Calculated properties

Q: What does DFT-HSE06 give for YbCuW2O8 in P2/c?
A: The largest atom-resolved magnetic moment is 0.98 Bohr magnetons, the magnetisation μ_0M is 0.00 T and the energy of the lowest non-ferromagnetic order relative to the ferromagnetic state is -3 meV per magnetic atom.

Task: estimate the DFT-r2SCAN result for Ru4Cu3O12 in No. 204.
Answer: elongation of the crystal's equilibrium form 1, equilibrium crystal shape (ECS) flatness 1, area fraction of the dominant facet family in the Wulff shape 50 %, average surface energy of the equilibrium crystal shape 1.43 J m-2, formation energy of a 5 nm nanoparticle -0.903 eV/atom and degree of sphericity of the equilibrium crystal habit 0.96

Task: estimate the DFT-r2SCAN result for ZnLiKO2 in No. 156.
Answer: length of lattice vector a 3.349 Å, cell parameter along the c axis 6.465 Å, density 3.792 g/cm^3 and average nearest-neighbor distance ⟨d_NN⟩ 2.117 Å

Q: What does WC give for BaSrZr2O6 in Amm2?
A: The volume per atom is 14.4 Å3/atom.

Q: What does DFT-PBEsol give for AuLa2LiO2Se2 in No. 115 (remark: without LO-TO splitting)?
A: The highest-frequency Γ mode without LO–TO splitting is 433 1/cm.

Task: estimate the r2SCAN+U result for KCuFeP2O8 in No. 14.
Answer: volume per atom 12.5 Å3/atom
In the lab, it shows a volume of 12.39 Å³/atom (293 K, diffraction).

Q: What does DFT-HSE06 give for substitutional Cd on the Al or Ga site at the Al0.25Ga0.75N/GaN(0001) heterointerface (2.85×10¹⁴ cm⁻²)?
A: The segregation energy E_seg from the GaN interior is -0.02 eV, the segregation energy E_seg from the Al0.25Ga0.75N interior is 0.00 eV and the partitioning energy (bulk Al0.25Ga0.75N minus bulk GaN) is -0.02 eV.

Q: What does r2SCAN+rVV10 give for Fm-3m NdS(100) on Pnma GeSe(001) (remark: this method failed a lab check: work of separation)?
A: The work of separation is 0.71 J m-2.

Task: estimate the SCAN result for Sc3RuCu2 in P4/mmm (remark: doubtful: it includes the strain energy of another functional's geometry).
Answer: enthalpy of formation -0.52 eV/atom

Task: estimate the r2SCAN+rVV10 result for C2H10N2O12S4Zn3 in C2/c.
Answer: √⟨u_a²⟩ of Zn at 298 K 0.138 Å, root-mean-square displacement of zinc atoms along b at 298 K 0.120 Å, rms thermal displacement of Zn atoms parallel to c at 298 K 0.131 Å, √⟨u_a²⟩ of C at 298 K 0.135 Å, root-mean-square displacement of carbon atoms along b at 298 K 0.126 Å and rms thermal displacement of C atoms parallel to c at 298 K 0.123 Å

Task: estimate the PBE0+SOC result for Ga2Ag2SeSTe2 in No. 5.
Answer: lowest optical-branch frequency at the BZ center (negative for an imaginary mode) 29.29 1/cm

Q: What does DFT-r2SCAN give for Ca3MnN3 in Cmcm (at 600 K)?
A: The phonon thermal conductivity along the a axis is 3.2 W/(m K), the b-direction phonon thermal conductivity k_ph is 3.7 W/(m K) and the lattice thermal conductivity along the c axis is 4.4 W/(m K).

Q: What does DFT-r2SCAN give for In3Cu3Pd4Ni2 in No. 156 (external pressure of 3 GPa)?
A: The (V − V_0)/V_0 is -1.875 %.

Task: estimate the DFT-r2SCAN result for Zr4C3 in No. 12.
Answer: Im ε_inter at ħω = 3 eV 11 and Im ε_inter at ħω = 5 eV 9.1

Task: estimate the DFT-r2SCAN result for TaInPdO6 in No. 102 (T = 300 K).
Answer: phonon thermal conductivity (κ_ph) 16 W/(m K), κ_L (isotopically pure) 16 W/(m K), lattice thermal conductivity at a grain size of 100 nm 8.3 W/(m K), lattice thermal diffusivity α_L 6.1 mm²/s, volumetric specific heat at constant volume 2.65 MJ/(m³ K) and anharmonic linewidth/frequency (heat-capacity-weighted, %) 1.1

Q: What does DFT-r2SCAN give for Sc2Rh3Pt3 in Pmmm?
A: The elastic constant C11 is 320 GPa, the elastic constant C12 is 160 GPa, the elastic constant C13 is 164 GPa, the elastic constant C22 is 319 GPa, the elastic constant C23 is 161 GPa and the elastic constant C33 is 315 GPa.

Q: What does DFT-PBEsol give for CaSr2BaO4 in No. 123?
A: The enthalpy of formation is -2.72 eV/atom.

Task: estimate the DFT-r2SCAN result for Al4Pd3Ir in No. 123.
Answer: bare Drude plasma energy 6.45 eV, smallest principal value of unscreened ħω_p 6.34 eV, ħω of the lowest plasmon 19.25 eV, plasmonic figure of merit −ε′/ε″ at 633 nm 0.88, solar absorptance of an opaque sample 35 % and T_lum (film thickness 10 nm) 54 %

Task: estimate the HSE06 + SOC result for electron transport in RhSbO4 in No. 109.
Answer: maximum PF/τ at 300 K 2.8 ×10¹⁰ W/(m K² s), maximum PF/τ at 600 K 7.6 ×10¹⁰ W/(m K² s) and maximum PF/τ at 900 K 14 ×10¹⁰ W/(m K² s)

Q: What does HSE06 + SOC give for electrons in NaBa3TaO6 in R-3c?
A: The maximum PF/τ at 300 K is 14 ×10¹⁰ W/(m K² s), the maximum PF/τ at 600 K is 27 ×10¹⁰ W/(m K² s) and the maximum PF/τ at 900 K is 32 ×10¹⁰ W/(m K² s).

Q: What does r2SCAN+U give for double perovskite FeCa2SbO6?
A: The density is 5.03 g/cm^3 and the formation energy with respect to competing phases is -19 meV/atom.

Task: estimate the DFT-r2SCAN result for RbSbB2O6 in Cc.
Answer: splitting of the top two valence bands 0.22 eV

Task: estimate the DFT-r2SCAN result for Pd2CuSn in Fm-3m (on the lattice of Ni2CuSn).
Answer: electronic density of states near the Fermi level (within about 0.2 eV) 0.310 states/eV per atom and mean Fermi speed 10.83 10⁵ m/s

Q: What does DFT-PBEsol give for ZnCu2GeTe2S2 in No. 42?
A: The volume per atom is 22.1 Å3/atom.

Task: estimate the DFT-r2SCAN result for Mg8Zn2Sn in C2/m.
Answer: elastic constant C11 60.8 GPa, elastic constant C12 28.0 GPa, elastic constant C13 31.5 GPa, elastic constant C22 85.0 GPa, elastic constant C23 31.2 GPa and elastic constant C33 81.6 GPa

Q: What does r2SCANh give for trirutile Fe2TeO6?
A: The calculated smallest direct gap is 2.95 eV, the calculated band gap with SOC is 2.83 eV, the density is 5.80 g/cm^3 and the formation energy with respect to competing phases is -90 meV/atom.

Task: estimate the HSE06 + SOC result for electrons in NH4Al(CO3)(OH)2 in Pnma.
Answer: thermopower at 300 K for a doping level of 1e+18 cm⁻³ -435 μV K⁻¹, thermopower at 300 K for a doping level of 1e+19 cm⁻³ -242 μV K⁻¹ and thermopower at 300 K for a doping level of 1e+20 cm⁻³ -88 μV K⁻¹

Task: estimate the DFT-r2SCAN result for YNi5Al in Pnma.
Answer: nearest-neighbour spacing d(Ni–Ni) 2.33 Å, first-neighbor distance r(Ni–Al) 2.45 Å and first-neighbor distance r(Y–Ni) 2.71 Å

Q: What does r2SCAN+rVV10 with HSE06 band edges give for Ag2BaSnSe4 (010) covered by AlAs (111)B, lattice match 2?
A: The ΔE_v (AlAs relative to Ag2BaSnSe4) is -1.38 eV and the ΔE_c (AlAs relative to Ag2BaSnSe4) is -0.276 eV.

Task: estimate the DFT-HSE06 result for Ag2Pd3Mg in No. 164 (remark: without LO-TO splitting).
Answer: highest-frequency Γ mode without LO–TO splitting 236 1/cm

Q: What does r2SCAN+rVV10 give for the TaIr3 (100)/BaTe (100) interface (remark: this method failed a lab check: work of separation)?
A: The work of separation is 1.71 J m-2.

Task: estimate the r2SCAN+U result for Cu3TlNa4F12 in No. 204.
Answer: enthalpy of formation -2.27 eV/atom